{"compound": "BaSrSi", "space_group": "P4/nmm", "method": "r²SCAN", "elastic constant (C11) [GPa]": 50.8, "elastic constant (C12) [GPa]": 3.6, "elastic constant (C13) [GPa]": 20.2, "elastic constant (C33) [GPa]": 54.7, "elastic constant (C44) [GPa]": 8.2, "elastic constant (C66) [GPa]": 17.7}
{"compound": "lithium silicofluoride", "space_group": "P321", "system": "hole carriers", "method": "r²SCAN with spin–orbit coupling", "remark": "The holes are so heavy that they may hop rather than move in bands, which the calculation assumes", "Seebeck coefficient at 600 K (doping 1e+18 per cm³) [μV/K]": 894, "Seebeck coefficient at 600 K (doping 1e+19 per cm³) [μV/K]": 696, "Seebeck coefficient at 600 K (doping 1e+20 per cm³) [μV/K]": 497, "Seebeck coefficient at 600 K (doping 1e+21 per cm³) [μV/K]": 298}
{"compound": "AgInGeS4", "space_group": "I-4", "method": "r²SCAN", "energy of formation [eV per atom]": -0.5}
{"compound": "In7AlSb8", "space_group": "Amm2", "system": "-3% uniaxial strain along [010], other dimensions held", "method": "r²SCAN", "energy relative to the unstrained cell [meV/atom]": 8.309, "uniaxial stress, positive in tension [GPa]": -2.644}
{"compound": "MoSTe", "space_group": "P63mc", "method": "optB88-vdW", "calculated band gap [eV]": 0.4}
{"compound": "C49-TiSi2 deposited on Si(001), with interfacial Se", "method": "r²SCAN with HSE06 band edges", "remark": "this method failed its lab check", "electron barrier [eV]": 0.59, "hole barrier [eV]": 0.53}
{"compound": "IrPtGa2", "space_group": "P4/mmm", "method": "r²SCAN", "reflectance (450 nm) [%]": 48, "reflectance (550 nm) [%]": 45, "reflectance (633 nm) [%]": 52, "reflectance (650 nm) [%]": 54}
{"compound": "Mg4ZnSe5", "space_group": "Cmc21", "system": "ion: Mn2+", "method": "a hybrid's calculation of manganese's light (HSE06 ΔSCF on r²SCAN+U's structure, scaled to measurement)", "energy of Mn²⁺'s emission [eV]": 2.219}
{"compound": "Sc3AsSeS", "space_group": "Imm2", "system": "-1.5% (001) biaxial strain, out-of-plane dimension fixed", "method": "HSE12s", "density of states within about 0.2 eV of the Fermi level [states/eV per atom]": 0.349}
{"compound": "CsVI3", "space_group": "P63/mmc", "system": "at 300 kelvin", "method": "r²SCAN+U+rVV10", "median speed (heat carriers along the worst direction) [km/s]": 1.0, "median lifetime (heat carriers along the worst direction) [ps]": 6.2}
{"compound": "Pb0.933Hg0.067Te", "space_group": "Fm-3m", "system": "random alloy", "method": "HSE06", "calculated band gap [eV]": 0.7}
{"compound": "LiFeO3", "space_group": "R-3", "method": "r²SCAN", "net moment [μB per atom]": 0.0}
{"compound": "LiRhF6", "space_group": "R-3", "method": "r²SCAN and HSE06", "strongest infrared line [cm-1]": 632, "strongest infrared line's intensity [km/mol]": 867, "total infrared intensity [km/mol]": 2569, "highest polar longitudinal frequency [cm-1]": 714}
{"compound": "TaRhCoZn", "space_group": "F-43m", "system": "+1.2% biaxial strain in the (110) plane", "method": "GGA-PBEsol", "density of states within about 0.2 eV of the Fermi level [states/eV per atom]": 0.731, "mean Fermi velocity [10⁵ m/s]": 2.614, "spin polarisation near the Fermi level [%]": 20.56, "largest spin moment on one atom [μB]": 0.508, "magnetocrystalline anisotropy (positive for an easy axis) [meV/atom]": -0.007, "magnetocrystalline anisotropy per volume (positive for an easy axis) [MJ/m³]": -0.086}
{"compound": "K4PbU3O12", "space_group": "Im-3m", "method": "r²SCAN", "distance to the next valence band [eV]": 0.59}
{"compound": "single-layer WS2 on a TaSe2 electrode", "method": "r²SCAN+rVV10 with HSE06 band edges", "remark": "this method failed a lab check: a barrier's change between two contacts, against spectra", "electron barrier [eV]": 1.666, "hole barrier [eV]": 0.40}